Calculated properties

| Formula | Space group | System | Functional | Remark | Static dielectric constant κ | measured |
|---|---|---|---|---|---|---|
| ThTe2 (thorium ditelluride) | Fm-3m, cubic | - | HSE06 | - | 20.4 | - |
| zincblende boron phosphide | F-43m, cubic | (001) plane strained biaxially by -3% | PBEsol | - | 9.5 | unstrained BP (zincblende, F-43m): static permittivity 11 (300 K) |
| Sc2Se3 (scandium(III) selenide) | R-3m, rhombohedral | - | r2SCAN | - | 16.5 | - |
| MgZnO2 | P3m1 | -1.5% biaxial strain in the (0001) plane | LDA | - | 7.2 | - |
| Li2SrTa2O7 | I4/mmm | - | r2SCAN | - | 52.5 | Li2SrTa2O7 (Cmcm): static permittivity 24.2 (powder, microwave dielectric measurement) |
| ZnCaSrN2 | Cmcm, orthorhombic | - | PBEsol | doubtful | 19.9 | - |
| Sc2AgNaS4 | R-3m, rhombohedral | - | r2SCAN | - | 21.2 | - |
| BiBO3 | R3 | - | HSE06 | - | 11.2 | - |
| AgNd3SiSe7 | P6_3, hexagonal | - | r2SCAN+rVV10 | - | 15.3 | - |
| PaBiO4 | I4_1/amd, tetragonal | - | r2SCAN | - | 47.1 | - |
| Sr(SCN)2 (strontium thiocyanate) | C2/m, monoclinic | - | r2SCAN | - | 5.7 | - |
| NaBBr4 | Cmcm, orthorhombic | - | r2SCAN+rVV10 | - | 8.3 | - |
| Li2GaAlO4 | C2/m | - | PBE | - | 15.3 | - |
| WSTe | R3m, rhombohedral | +1% equibiaxial strain in (0001), other strain components zero | PBE+D3(BJ) | - | 15.7 | - |
| Sr2H2IBr | P4mm, tetragonal | - | r2SCAN+rVV10 | - | 8.5 | - |
| HoN3O9 | P2_1/c, monoclinic | - | r2SCAN+D4 | - | 5.2 | - |
| BeLiN | P2_1/c, monoclinic | - | r2SCAN | - | 8.9 | - |
| argutite (germania) | - | - | r2SCAN | - | 13.2 | static permittivity 14.5 (single crystal, in the basal plane, infrared reflectance) |
| zinc-blende AlP | F-43m | +1.6% biaxial strain in the (110) plane | PBEsol | - | 10.6 | unstrained AlP (zincblende, F-43m): static permittivity 9.9 |
| K2Zr(PO4)2 | P-3 | - | r2SCAN | - | 7.6 | - |
| spinel cadmium indate | Fd-3m, cubic | - | PBEsol | doubtful | 11.1 | - |
| KCsI2 | P-3m1, trigonal | - | PBE | - | 6.1 | - |
| AlGaB2N4 | Amm2, orthorhombic | - | PBEsol | - | 10.4 | - |
| BaPbZr2O6 | Pmm2 | -2% biaxial strain in the (001) plane | PBEsol | - | 48.7 | - |